[r2SCAN+rVV10] SrTa2N4 (P2/c): effective mass of electrons = 0.83 m_0
[GGA-PBE] Y2CF2 (#164): E_f = -2.43 eV atom⁻¹
[r2SCAN+rVV10] SnPtS2Se2 (Pm), sheet, 1 layer: energy of cleavage = 0.32 J/m^2
[HSE] KMnP (#129): calculated Eg^dir = 2.13 eV
[PBE force theorem] Co7Ir (#225), transition: Curie: paramagnetic Curie temperature θp (force theorem) = 1373 K, magnon bandwidth from the magnetic force theorem = 632 meV, spin-wave stiffness D from the magnetic force theorem = 481 meV Å²
[SCAN] InP: volume per atom = 25.5 Å3/atom [expt.: volume = 25.41 Å³/atom (diffraction)]
[r2SCAN+U] CrTcSbO6 (#113): maximum on-site magnetic moment = 2.41 μ_B, magnetization = 0.00 T, ferromagnetic stabilization energy relative to the lowest competing magnetic order = -68 meV per magnetic atom
[rev-vdW-DF2] 2H-WSe2, under +4.5% of biaxial strain in the (0001) plane: cell parameter a = 3.428 Å, c = 12.87 Å [expt.: unstrained WSe2 (P63/mmc): a = 3.3 Å]